DFT results

ScZr3N4 (Pm-3m) by DFT (r2SCAN) → mass density 6.55 g/cm³, energy above the convex hull of competing phases 1 meV/atom, cohesive energy (E_coh) 7.06 eV atom⁻¹, density of states at the Fermi energy 0.28 per eV per atom
Mg3GeN (Pm-3m) by DFT (r2SCAN) → logarithmic average phonon frequency ω_log in r2SCAN 22.6 meV, intrinsic London penetration depth calculated with r²SCAN 58 nm, ξ_0 (clean limit, r2SCAN) 111 nm, Fermi-surface variation of the superconducting energy gap Δ calculated with r2SCAN 38 %, twice the first moment of the Eliashberg function α²F(ω) in r2SCAN 545 meV²
MgInBr3 (Cmcm) by r2SCAN+rVV10 with independent particles and HSE06's gap, at 589 nm → double refraction at 589 nm (if that is longer than the direct-gap wavelength) 0.021, sub-direct-gap refractive index n(589 nm) 2.21
CdZnO2 (P-4m2), neutral zinc-on-cadmium antisite, 32-atom cell, from the pure elements by SCAN (remark: doubtful: it includes the strain energy of another functional's geometry) → ΔE_f -1.19 eV
NaInS2 (I-42d) by DFT (r2SCAN) → mass density 3.16 g/cm³, energy above the convex hull of competing phases 38 meV/atom, cohesive energy (E_coh) 3.41 eV atom⁻¹
Rb2NaAu3Sb2 (R-3m) by r2SCAN+rVV10 → mass density 6.94 g/cm³, energy above the convex hull of competing phases 91 meV/atom, cohesive energy (E_coh) 2.87 eV atom⁻¹
BaMgSbF (P4/nmm) by hybrid DFT (HSE06) → calculated band-gap energy 1.75 eV
zinc blende CuCl by DFT (r2SCAN) → calculated band-gap energy 1.02 eV [experimental value: band gap = 3.4 eV]
ZnHgSe2 (P-4m2) by Stillinger-Weber (force field) → enthalpy of mixing ΔH_mix from the F-43m end members ZnSe and HgSe 13.43 meV/atom
ScGeBiTe4 (R3m), sheet, 1 layer by rev-vdW-DF2 → energy of cleavage 0.38 J m-2
rock salt SrS (Fm-3m) by DFT (PBE) → atomic volume 27.9 Å³/atom [experimental value: volume = 27.26 Å³/atom (diffraction)]
Hf3Ge2 (P4/mbm) by DFT (r2SCAN) → mass density 12.06 g/cm³, energy above the convex hull of competing phases -15 meV/atom, cohesive energy (E_coh) 6.13 eV atom⁻¹, density of states at the Fermi energy 0.61 per eV per atom
ThRu2Si2 (I4/mmm) by r2SCAN, for the best-conducting or the mean polarisation (remark: above a zero of ε1 at 1.71 eV that is too damped to count) → lowest plasmon excitation energy (polarization-averaged or polarized along the best-conducting direction) 16.68 eV
Pb4SnSe5 (I4/mmm), -1.5% biaxial strain in the (001) plane by GFN1-xTB (tight binding) → E_strain 10.68 meV/atom, half-trace of the in-plane stress tensor (compression negative) -4.667 GPa
Ti2TaAlC2 (P63/mmc) by DFT (PBE) → density of states within about 0.4 eV of the Fermi energy 0.346 states/eV per atom
PdAu2 (I4/mmm) by DFT (PBEsol) → atomic volume 16.1 Å³/atom